{"compound": "monoclinic CeAgVO5", "space_group": "C2/c", "method": "r²SCAN", "volume [Å³/atom]": 16.6}
{"compound": "hexagonal TiPdGe", "space_group": "P-6m2", "method": "LDA", "volume [Å³/atom]": 14.6, "experimental value": "TiPdGe (P-62m): volume = 15.52 Å³/atom (293 K, diffraction)"}
{"compound": "monoclinic Li3UF6", "space_group": "P2_1/m", "method": "r2SCAN+U", "volume [Å³/atom]": 10.6}
{"compound": "hexagonal SnCN2", "space_group": "P6_3/mmc", "method": "MACE-MPA-0 (machine-learned potential)", "volume [Å³/atom]": 16.7}
{"compound": "tetragonal Sc2MnPt3Si4", "space_group": "P-4m2", "method": "r²SCAN", "volume [Å³/atom]": 16.0}
{"compound": "cubic VMnAl2", "space_group": "F-43m", "system": "-1% uniaxial deformation along [110]", "method": "r²SCAN", "volume [Å³/atom]": 12.6}
{"compound": "triclinic Cu12IrO4(PO4)3", "space_group": "P1", "method": "r²SCAN", "volume [Å³/atom]": 11.5}
{"compound": "hexagonal LaCo3B2", "space_group": "P6/mmm", "method": "r²SCAN", "volume [Å³/atom]": 11.4}
{"compound": "Ni4CuZn7", "space_group": "P-1", "method": "r²SCAN", "volume [Å³/atom]": 12.1}
{"compound": "monoclinic K2PdHg2Cl8", "space_group": "C2/m", "method": "LDA", "remark": "doubtful: it relaxed to a cell whose proportions differ from the given one's by over 8%", "volume [Å³/atom]": 22.4}
{"compound": "tetragonal VGe2", "space_group": "I4/mmm", "method": "LDA", "volume [Å³/atom]": 13.9}
{"compound": "orthorhombic TaVSi", "space_group": "Fmmm", "system": "ISPIN = 1", "method": "r²SCAN", "volume [Å³/atom]": 14.7}
{"compound": "orthorhombic MnFe5B3", "space_group": "Cmcm", "method": "r²SCAN", "volume [Å³/atom]": 9.4}
{"compound": "trigonal KLaHgBr6", "space_group": "P312", "system": "at 1 GPa", "method": "TM", "volume [Å³/atom]": 34.4}
{"compound": "monoclinic Ta7Te12", "space_group": "C2/m", "method": "r2SCAN+rVV10", "volume [Å³/atom]": 26.1}
{"compound": "Hf2InN", "space_group": "R-3m", "system": "+1% uniaxial strain along [11-20]", "method": "r²SCAN", "volume [Å³/atom]": 16.8}
{"compound": "rhombohedral HgHfF6", "space_group": "R-3", "method": "r²SCAN", "remark": "doubtful: it relaxed to a cell whose proportions differ from the given one's by over 8%", "volume [Å³/atom]": 16.3}
{"compound": "antiperovskite Fe3NiN", "method": "r²SCAN", "volume [Å³/atom]": 10.7}
{"compound": "MnFe4Co2Pd", "space_group": "P42/mmc", "method": "r²SCAN", "volume [Å³/atom]": 12.4}
{"compound": "hexagonal La5Pb3As", "space_group": "P6_3/mcm", "method": "r²SCAN", "volume [Å³/atom]": 33.4}
{"compound": "trigonal Ba6NiPd", "space_group": "P-31c", "method": "r²SCAN", "volume [Å³/atom]": 49.4}
{"compound": "Li2Fe2Br7", "space_group": "Pc", "method": "r2SCAN+U+rVV10", "volume [Å³/atom]": 28.8}
{"compound": "orthorhombic CsCdAlSb2", "space_group": "Cmme", "method": "r2SCAN+rVV10", "volume [Å³/atom]": 35.5}
{"compound": "hexagonal CuSc3O5", "space_group": "P-6m2", "method": "r²SCAN", "volume [Å³/atom]": 12.6}
{"compound": "Ti2Nb7Ag3Cd4", "space_group": "P4/mmm", "method": "r²SCAN", "volume [Å³/atom]": 18.3}
{"compound": "Pa2ClF8", "space_group": "C2/m", "method": "r²SCAN", "volume [Å³/atom]": 20.4}
{"compound": "tetragonal Ca2MgSn2", "space_group": "P4/mbm", "method": "r²SCAN", "volume [Å³/atom]": 28.6}
{"compound": "Cu2Ga3Al", "space_group": "P-4m2", "method": "r²SCAN", "volume [Å³/atom]": 15.7}
{"compound": "InGa7Se6S2", "space_group": "P3m1", "method": "HSE06+D3(BJ)", "volume [Å³/atom]": 23.4}
{"compound": "BaAl2PbO6", "space_group": "P21/c", "system": "at 2.5 GPa", "method": "GGA-PBEsol", "volume [Å³/atom]": 13.7}
{"compound": "CdZn2Se3", "space_group": "P3m1", "method": "MACE-MPA-0 (machine-learned potential)", "volume [Å³/atom]": 25.8}
{"compound": "orthorhombic RhNiTi2Al4", "space_group": "Imm2", "method": "GGA-PBEsol", "volume [Å³/atom]": 14.2}